Computed values

According to DFT-HSE06, MgPt3O6 (Cmmm) has a κ_lat (a axis, 300 K, HSE06 BTE) of 33.62 W/mK, a lattice thermal conductivity along the b axis at 300 K from the Boltzmann transport equation with HSE06 of 23.59 W/mK, a c-axis lattice thermal conductivity at 300 K from the Boltzmann transport equation with HSE06 of 44.28 W/mK, a phonon MFP at 50% of cumulative κ_L at 300 K from the HSE06 Boltzmann transport equation of 129.1 nm, an average isotopically pure lattice thermal conductivity at 300 K (BTE, HSE06) of 34.28 W/mK and a Γ_4ph/Γ_total of heat-carrying modes (300 K, BTE, HSE06) of 7.7 %.

At the DFT-HSE06 level, rock-salt NdN shows a cell volume per atom of 17.0 Å3/atom. When it is measured, the volume is 16.58 Å³/atom (diffraction).

At the DFT-r2SCAN level, LaScPt2 (Amm2) shows an average Bader volume per La atom of 20.0 Å³, an average Bader volume per Sc atom of 11.9 Å³ and an average Bader volume per Pt atom of 28.0 Å³.

At the r2SCAN+rVV10 level, Cd9O2S7 (P2_1) shows an E_form of -0.86 eV/atom.

At the DFT-r2SCAN level, Ti2FeGe2 (C2/m) shows a V_zz(Fe) of 2.76 ×10²¹ V/m² and an asymmetry parameter η of the Fe EFG tensor of 0.47.

According to r2SCAN+rVV10, EuBrCl (Pnma) has a Eu 5d orbital occupancy per atom of 1.0, a Eu 4f orbital occupancy per atom of 7.0, a europium 4f band centre (filled states only, valence band top at zero) of -0.09 eV, a Br 4p orbital occupancy per atom of 5.4, a bromine 4p band centre (filled states only, valence band top at zero) of -4.63 eV and a Cl 3p orbital occupancy per atom of 5.4.

According to PBEsol+DMFT, the (001) face of CrCo (Pmma) (film thickness 4.3 Å) has a calculated energy band gap of 0.00 eV.

According to r2SCAN+rVV10, Yb2CdSb2 (Cmc21) has a σ_abs/V for a small spherical nanoparticle in water at λ = 400–700 nm of 6.3 μm²/μm³ and a σ_abs/V for a small spherical nanoparticle in water at λ = 700–1350 nm of 4.8 μm²/μm³.

At the MS2 level, Bi2Mo3O12 (P2_1/c) shows a cell parameter a of 7.702 Å, a lattice parameter b of 11.418 Å, a cell parameter along the c axis of 11.881 Å and a lattice angle β of 114.35 degrees.

According to r2SCAN+rVV10, an Os(0001)/C(111) (diamond type) stack (remark: this method failed its lab check) has an interfacial cleavage energy of 2.58 J/m2, a min(W_sep, 2γ_metal) of 2.58 J/m2 and a contact angle θ of 107 degrees.

According to r2SCAN shifted to the HSE06 gap, Ce2N2S (P-3m1) has a calculated onset energy in excess of the band gap E_g of 0.14 eV, an energy at which direct absorption first reaches 10 per micrometre of 2.20 eV, an optical absorption coefficient for vertical transitions at a wavelength of 589 nm of 0.13 per μm and an ideal PCE at 0.5 μm absorber thickness (direct transitions only) of 18.5 %.

At the DFT-r2SCAN level, Co4Ir3 (P-1) shows a Co 3d orbital occupancy per atom of 7.6, a mean energy of the filled cobalt 3d states measured from the Fermi level of -3.01 eV, an Ir 5d orbital occupancy per atom of 8.1 and a mean energy of the filled iridium 5d states measured from the Fermi level of -3.40 eV.

At the r2SCAN+rVV10 level, Tl2ReO2F4 (C2/m) shows a hull distance of 28 meV per atom, an energy of cohesion of 4.44 eV/atom, a crystal density of 8.17 g/cc and a SOC-corrected formation energy of -1.954 eV/atom.

At the r2SCAN with HSE06 band edges level, NiGe on CdSe(0001) (remark: this method failed a lab check: a barrier's change between two contacts on one III–V crystal; this method failed a lab check: a barrier's change between two nitrides or other such compounds on Si or Ge) shows a barrier height Φ_Bn of -0.0145 eV and a barrier height Φ_Bp of 1.43 eV.

At the r2SCAN with HSE06 band edges level, a vacancy on the germanium sublattice (V_{Ge}) in clinopyroxene MgGeO3 (C2/c) (at the chemical potential limit most favorable to the defect) (remark: further charges may be stable) shows a defect formation energy ΔH_D,q (q = -4, E_F = E_V) of 18.27 eV.

At the DFT-PBEsol level, Lu2NbBiO8 (C2) shows a transverse acoustic velocity v_T in polycrystalline form of 2.330 km s⁻¹ and a θ_D from elastic constants of 339.6 K.